Computed values

A two-dimensional (2D) nanosheet of CdSc2Se4 was studied in PBE, where its VBM depth below vacuum equals 5.42 eV. rock-salt NaCl (space group Fm-3m) (+1.6% uniaxial strain along [110], other dimensions held) was studied in PBEsol, where its average nearest-neighbour interatomic distance equals 2.797 Å, its distance from chlorine to the closest atom in its first coordination shell equals 2.797 Å and its longest Cl–neighbour distance in the first coordination sphere equals 2.820 Å. Within r²SCAN, kesterite CZSiS (space group I-4) is found to have an average sound velocity vm of 3.43 km s⁻¹, a maximum speed of sound in any direction of 6.24 km s⁻¹, a minimum acoustic velocity v_min over all propagation directions of 2.44 km s⁻¹, a polycrystalline specific acoustic impedance ρv_L of 23.7 MRayl and a minimum lattice thermal conductivity at 300 K (Cahill model) of 0.87 W/(m·K). Within PBEsol, trigonal ordered Si0.5Ge0.5 (space group P-3m1) (+1.2% [0001] uniaxial strain) is found to have an elastic modulus C44 of 42.53 GPa, an E(ε) − E(0) of 1.666 meV atom⁻¹, a uniaxial stress (tension positive) of 2.094 GPa, an isotropic Poisson ratio (VRH) of 0.223, a longitudinal wave velocity of the polycrystalline aggregate of 6.169 km s⁻¹ and a polycrystalline transverse sound velocity of 3.682 km s⁻¹. tetragonal YMn2H4 (space group I4_1/a) was studied in r²SCAN, where its D_calc equals 4.92 g/cm3, its E_coh equals 3.13 eV per atom and its density of states at the Fermi energy equals 0.26 per eV per atom. Within r²SCAN, half-Heusler LiMgSb is found to have a formation energy per atom of -0.70 eV per atom. InAl2As2Sb (space group I-4m2) was studied in PBEsol, where its theoretical minimum direct energy gap equals 0.618 eV. tetragonal Tl2HgTe4 (space group I-42d) (ISPIN = 1) was studied in r2SCAN+rVV10, where its theoretical minimum direct energy gap equals 0.33 eV. Within r²SCAN, orthorhombic PrZn2 (space group Imma) is found to have an average volume per atom of 21.4 Å³/atom. tetragonal ordered Ga0.75Al0.25P (space group I-42m) (fixed Ga3AlAs4 cell) was studied in PBEsol, where its hole effective mass (harmonic mean over directions) equals 0.183 m_0. Within PET-OMAD-S (machine-learned potential), CaSn (space group Cmcm) (remark: without LO-TO splitting) is found to have a maximum zone-center phonon frequency (no LO-TO splitting) of 181 1/cm. L21 ScCu2Al was studied in r²SCAN, where its D_calc equals 5.66 g/cm3, its ΔE vs. competing phases equals -17 meV atom⁻¹, its E_coh equals 4.29 eV per atom and its density of states at the Fermi energy equals 0.37 per eV per atom. Experiment gives unstrained BAs (F-43m) a band gap of 1.8 eV (approximate value). Within GW (G₀W₀@PBE), cubic boron monoarsenide (space group F-43m) (+1.2% biaxial strain parallel to (001)) is found to have a theoretical E_gap of 1.52 eV. hexagonal SrBe3O4 (space group P-62c) was studied in r2SCAN+rVV10 (remark: without LO-TO splitting), where its maximum zone-center phonon frequency (no LO-TO splitting) equals 1012 1/cm. Within r2SCAN+rVV10, hexagonal CuC2S2 (space group P6/mmm) is found to have a D_calc of 3.28 g/cm3, a ΔE vs. competing phases of 182 meV atom⁻¹, an E_coh of 5.09 eV per atom and a density of states at the Fermi energy of 0.22 per eV per atom. PbNiCo3O8 (space group C2/m) was studied in r2SCAN+U, where its formation energy per atom equals -1.07 eV per atom. Within r2SCAN+rVV10, Rb2Sn2Po7 (space group P4/mbm) is found to have a total magnetic moment per atom of 0.00 μ_B/atom. monoclinic LiBeB2N3 (space group Cm) was studied in PBE, where its formation energy per atom equals -1.07 eV per atom. Within WC, tetragonal ordered Ti0.25Zr0.75N (space group P4/mmm) is found to have a density of states within about 0.2 eV of the Fermi energy of 0.359 states/eV per atom. Within PBE, tetragonal Nd2O2Te (neodymium oxytelluride) (space group I4/mmm) (remark: 4f levels left out) is found to have a theoretical minimum direct energy gap of 2.17 eV. Within HSE06, orthorhombic SrGe2O5 (space group Cmce) is found to have a theoretical E_gap of 4.16 eV. Within r²SCAN, tetragonal Li2ZnIn2 (space group P4/m) is found to have a D_calc of 5.53 g/cm3, a ΔE vs. competing phases of 104 meV atom⁻¹, an E_coh of 2.09 eV per atom and a density of states at the Fermi energy of 0.29 per eV per atom. rhombohedral RbSe3Cl (space group R3m) was studied in PBEsol (remark: doubtful), where its relative permittivity εr (electronic contribution, averaged over directions) equals 5.272 and its mean long-wavelength refractive index equals 2.296. Experimentally, In0.5Ga0.5N (alloy, wurtzite, P63mc) has a band gap of 1.75 eV (film, 295 K, optical absorption). Within r²SCAN, InGaN2 (space group R3m) is found to have a theoretical E_gap of 0.54 eV. AlB2-type zirconium boride (-0.8% biaxial strain parallel to (11-20)) was studied in PBEsol, where its lowest optical phonon frequency at Γ (imaginary shown as negative) equals 467.0 1/cm, its e-ph coupling constant equals 0.113 and its mean free path le of conduction electrons at 300 K equals 53.30 nm. CoSbTe (space group Pmn21) was studied in r²SCAN, where its average volume per atom equals 20.9 Å³/atom. Within r²SCAN, WOSCl6 (space group C2) is found to have a formation energy per atom of -0.98 eV per atom. cubic ordered InP0.75Sb0.25 (space group P-43m) was studied in LDA, where its lowest optical phonon frequency at Γ (imaginary shown as negative) equals 53.63 1/cm. tetragonal TiGeTe (space group P4/nmm) was studied in r2SCAN+rVV10, where its formation energy per atom equals -0.64 eV per atom. tetragonal ZnPt(CN)2 (space group I4/mmm) was studied in r²SCAN, where its D_calc equals 5.79 g/cm3, its ΔE vs. competing phases equals 436 meV atom⁻¹ and its E_coh equals 5.11 eV per atom. Within PBE, GdPtSb (space group P-62m) is found to have an average volume per atom of 23.0 Å³/atom. Within PET-OMat-S+D3(BJ) (machine-learned potential), trigonal BeZn2S3 (space group P3m1) (+3% biaxial strain parallel to (10-10)) is found to have an E(ε) − E(0) of 14.75 meV atom⁻¹ and a mean in-plane stress σ∥ (positive = tensile) of 4.383 GPa.